First-principles data

Calculations on orthorhombic Ca2In in Pnma, no. 62 with r²SCAN yield an electron phonon coupling lambda of 0.32, a three lowest branches share of lambda of 29 %, a superconducting temperature of 0.00 K, a superconducting temperature anisotropic of 0.00 K, a Sommerfeld coefficient with phonon enhancement of 5.4 mJ/(K² mol of formula units) and a states of both spins at Fermi level of 0.57 per eV per atom.
Calculations on tetragonal ordered Rb0.5Na0.5MgSb in P4mm, no. 99 with r²SCAN yield a volume of 32.1 Å³/atom.
With r²SCAN, we obtain for the (211) surface of cubic ThMgAu2 in Fm-3m, no. 225 a work function of 3.36 eV.
Calculations on orthorhombic CaLaAg3 in Cmcm, no. 63 with r²SCAN yield a shear modulus of 14.9 GPa, a Young's modulus of 40.6 GPa, a Poisson ratio of 0.36, a density of 6.50 g/cm³, a hydrostatic bulk modulus of 46.3 GPa and a universal anisotropy index of 0.37.
With r²SCAN, we obtain for Cs2Os2OF10 in P2/c an energy above hull of 0.0 meV/atom, a cohesive energy of 4.31 eV/atom, a density of 5.37 g/cm³ and a formation energy with spin-orbit coupling of -2.365 eV/atom.
Calculations on tetragonal ordered Mg0.5Cd0.25Zn0.25Se in I-42m, no. 121 with MACE-MPA-0 (machine-learned potential) yield a bulk modulus of 46 GPa.
Calculations on rhombohedral ScSbO3 in R-3, no. 148 with r2SCAN+rVV10 yield a shear modulus of 26 GPa and a Young's modulus of 65 GPa.
Calculations on Mg4ZnCdSe6 in C2 with MACE-MPA-0 (machine-learned potential) yield a lowest optical phonon at the zone centre (negative if imaginary) of 38.15 cm⁻¹.
With r²SCAN, we obtain for YRhCuGe2 in I-4m2 an absorption of a small sphere in water (400 to 700 nm) of 20 μm²/μm³ and an absorption of a small sphere in water (700 to 1350 nm) of 7.5 μm²/μm³.
With r²SCAN, we obtain for tetragonal ordered Ag3In0.2Ga0.8 in P4/mmm, no. 123 a mean Bader charge (Ag) of -0.10 e, a mean Bader charge (In) of 0.44 e and a mean Bader charge (Ga) of 0.25 e.
Calculations on rhombohedral La3BiO in R-3m, no. 166 with HSEsol yield a density of states within about 0.4 eV of the Fermi level of 0.835 states/eV per atom.
Calculations on MgMnCrS4 in C2/c with r²SCAN yield an elastic constant (C46) of -0.9 GPa.
Calculations on CrNiSi in Pnma with r²SCAN yield a plasma frequency of 1.88 eV, a rms Fermi velocity of 1.92 ×10⁵ m/s, a resistivity times mean free path of 30.1 ×10⁻¹⁶ Ω m², a lowest plasma frequency of 1.29 eV, a highest plasma frequency of 2.69 eV and a resistivity times mean free path along best axis of 15.4 ×10⁻¹⁶ Ω m².
With r²SCAN, we obtain for orthorhombic ScZr3N5 in Cmcm, no. 63 a net moment of 0.00 μB/atom.
With GW (G₀W₀@r2SCAN), we obtain for PbSe in Cmcm a computed band gap of 1.47 eV. In the lab, PbSe (halite, Fm-3m) shows a band gap of 0.27 eV.
With r²SCAN, we obtain for MgAl2O4 spinel in Fd-3m, no. 227 a mean linear thermal expansion (100 K) of 0.7 ppm/K, a mean linear thermal expansion (200 K) of 3.6 ppm/K, a mean linear thermal expansion (300 K) of 5.7 ppm/K, a mean linear thermal expansion (400 K) of 6.9 ppm/K, a mean linear thermal expansion (500 K) of 7.5 ppm/K and a mean linear thermal expansion (700 K) of 8.2 ppm/K. As measured, it has a linear thermal expansion coefficient of 7.45 10⁻⁶/K (spinel, single crystal, 298 to 1073 K).
With r2SCAN shifted to the HSE06 gap, we obtain for rhombohedral ordered Cs0.5K0.375Na0.125F in R-3m, no. 166 an onset of direct absorption at 1 per μm of 7.71 eV, a computed onset above band gap of 0.16 eV, an onset of direct absorption at 10 per μm of 8.46 eV, a direct absorption at 589 nm of 0.00 per μm and an efficiency of an ideal solar cell 0.5 μm thick by direct absorption of 0.0 %.
Calculations on the Ag_La defect in A-La2O3 with DD-RSH-CAM (remark: further charges may be stable) yield a transition level above valence band (+2/+1) of 1.91 eV, a transition level below conduction band (+2/+1) of 4.39 eV, a transition level above valence band (+1/-2) of 2.13 eV, a transition level below conduction band (+1/-2) of 4.16 eV, a transition level above valence band (-2/-4) of 5.69 eV and a transition level below conduction band (-2/-4) of 0.61 eV.
Calculations on CeY3Ag2 in P4/mmm with HSE06 yield a computed band gap of 0.00 eV.
Calculations on rhombohedral NaSbTe2 in R3m, no. 160 with GGA-PBEsol (remark: doubtful) yield a mean electronic relative permittivity of 16.42, a mean lattice thermal conductivity at 300 K of 1.246 W/(m K), a lattice thermal conductivity across the c axis at 300 K of 1.488 W/(m K), a lattice thermal conductivity along the c axis at 300 K of 0.762 W/(m K), a mean lattice thermal conductivity at 300 K with a single isotope of each element of 1.253 W/(m K) and a long-wavelength refractive index (mean over directions) of 4.052. As measured, NaSbTe2 (alloy, Fm-3m) has a thermal conductivity of 0.75 W/(m K) (300 K).
With HSE06, we obtain for monoclinic ordered Mn2Se2.5S0.5 in C2/m, no. 12 a computed band gap of 0.00 eV.
Calculations on the (101) surface of WNiB in Pnma (no spin) with r²SCAN yield a work function of 5.00 eV.
With SevenNet-l3i5 (machine-learned potential), we obtain for tetragonal Mn2CdGa in P4/mmm, no. 123 an elastic constant C44 of 46.64 GPa, a Poisson's ratio (Hill average) of 0.322, a longitudinal speed of sound in a polycrystal of 3.969 km/s, a transverse speed of sound in a polycrystal of 2.034 km/s and an elastic Debye temperature of 272.2 K.
Calculations on Ag2AlAsS4 in P1 (+0.8% biaxial strain in the (001) plane) with GGA-PBEsol yield a lowest optical phonon at the zone centre (negative if imaginary) of 37.92 cm⁻¹.
Calculations on triclinic C20H15OPS2 in P-1, no. 2 with r2SCAN+rVV10 yield an electron mass (at 17° from [110]) of 2.4 m_e and an electron mass (along [1−10]) of 4.1 m_e.
With r²SCAN, we obtain for the (10-11) surface of Y2HfGeN2 in P63/mmc a surface energy of 1.35 J/m2.
Calculations on monoclinic Ta2W3Si10 in C2/m, no. 12 with r²SCAN yield a volume of 13.9 Å³/atom.
Calculations on trigonal SrScZn2Ga2 in P-3m1, no. 164 with r²SCAN yield a plasma frequency of 3.87 eV, a rms Fermi velocity of 5.64 ×10⁵ m/s, a resistivity times mean free path of 19.7 ×10⁻¹⁶ Ω m², a lowest plasma frequency of 3.12 eV, a highest plasma frequency of 4.19 eV and a resistivity times mean free path along best axis of 17.0 ×10⁻¹⁶ Ω m².
Calculations on trigonal AgRhTeO6 in P-31c, no. 163 with r²SCAN yield a mean phonon frequency (Ag) of 116 cm-1, a mean phonon frequency (Rh) of 249 cm-1, a mean phonon frequency (Te) of 216 cm-1 and a mean phonon frequency (O) of 433 cm-1.
With r2SCAN with spin–orbit coupling, we obtain for holes in Mg3CdTe4 in P-43m a Seebeck coefficient at 300 K (doping 1e+18 per cm³) of 535 μV/K, a Seebeck coefficient at 300 K (doping 1e+19 per cm³) of 338 μV/K, a Seebeck coefficient at 300 K (doping 1e+20 per cm³) of 156 μV/K and a Seebeck coefficient at 300 K (doping 1e+21 per cm³) of 48 μV/K.
With r2SCAN+U, we obtain for tetragonal CrTiNbO6 in P42nm, no. 102 an electron mass (in the ab plane) of 1.7 m_e and an electron mass (along c) of 1.1 m_e.
Calculations on SrCa3Au in Cm with r²SCAN yield a magnetisation of 0.012 T and a spin polarisation at Fermi level of 9 %.